DFT results

a LaYFe2CGe2(010) slab [Cm, #8] (6.0 Å thick layer) was studied in PBEsol+DMFT, where its largest long-lived d-shell local moment in the paramagnetic state equals 1.002 Bohr magnetons, its largest instantaneous d-shell moment m_inst equals 1.950 Bohr magnetons and its QP mass enhancement equals 1.737.
Mg2Zn4S3Se3 [P2/m, #10] was studied in GGA-PBEsol, where its computed band gap equals 0.0 eV.
Within r²SCAN, LaIn3 [Pm-3m, #221] (remark: metallic, and in good metals electrons carry most of the heat) is found to have an electron thermal conductivity ke at room temperature (WF law) of 40 W/m-K, a B/G of 1.87, a speed of sound (longitudinal) of 3.57 km/s, a transverse wave speed cT of 1.99 km/s, a mean sound velocity vm of 2.22 km/s, a Debye temperature θD of 220 K and a κL,min of 0.47 W/m-K. When it is measured, the Debye temperature is 194 K (calorimetric, specific heat at 1.5-4.2 K).
RbInBr6 [P1, #1] was studied in r2SCAN+rVV10, where its cell volume per atom equals 36 Å3/atom.
Pd2Zn3In [P6/mmm, #191] was studied in r²SCAN, where its cell volume per atom equals 16 Å3/atom.
Ba3SnN [Pm-3m] was studied in r2SCAN+rVV10, where its barium electric field gradient (Vzz) equals -24.9 ×10²¹ V/m², its η of the EFG at Ba equals 0.00, its magnitude of CQ(Ba) equals 142 MHz, its highest Ba NQR frequency equals 71.0 MHz, its tin electric field gradient (Vzz) equals 0.00 ×10²¹ V/m² and its nitrogen electric field gradient (Vzz) equals 0.00 ×10²¹ V/m².
Within r2SCAN+rVV10, NaCl-type ErBi is found to have a C11 of 155 GPa, a C12 of 17.3 GPa and a C44 of 27.4 GPa.
Within r2SCAN+rVV10, Rb2PaNpSe4 [P2/m] is found to have an energy above the hull (EAH) of 19 meV/atom, a cohesion energy of 4.69 eV per atom, a ρ of 6.37 g/cc and an energy of formation including the spin-orbit interaction of -1.640 eV per atom.
Fr3AmSb2O6 [P-3m1, #164] was studied in r²SCAN, where its μ0M equals 0.24 T.
Cu6Fe2SnS8 [P-4m2] was studied in r²SCAN, where its electron mass m* in the basal (ab) plane equals 2.8 mₑ and its me* along c equals 10 mₑ.
Within r2SCAN+rVV10, orthorhombic MoF6 is found to have a conduction-band effective mass along b of 14 mₑ, an electron effective mass along a of 17 mₑ and a me* along c of 19 mₑ.
Within r²SCAN, Y2RhIr3 [R-3m] (remark: metallic, and in good metals electrons carry most of the heat) is found to have a B/G of 2.36, a speed of sound (longitudinal) of 4.86 km/s, a transverse wave speed cT of 2.53 km/s, a mean sound velocity vm of 2.83 km/s, a Debye temperature θD of 323 K and a κL,min of 0.81 W/m-K.
Hf4Fe2Sn5 [P2/m] was studied in r²SCAN, where its highest spin moment in any atom-centred sphere equals 1.58 Bohr magnetons.
Co4Ni [I4/m] was studied in r²SCAN, where its interband part of Im ε(ω) at a photon energy of 3 eV equals 19 and its interband part of Im ε(ω) at a photon energy of 5 eV equals 3.9.
the CuScO2 (10-10) [P63/mmc]/Bi2O2Se (101) [I4/mmm] interface was studied in r2SCAN+rVV10 with HSE06 band edges, where its VBO (CuScO2 relative to Bi2O2Se) equals -0.669 eV and its CBO (CuScO2 relative to Bi2O2Se) equals 2.03 eV.
Within HSE, RuAgF6 [R-3, #148] (uniaxial strain ε = -2.4% along [0001]) (remark: doubtful) is found to have a directionally averaged hole effective mass (harmonic mean) of 2.041 mₑ.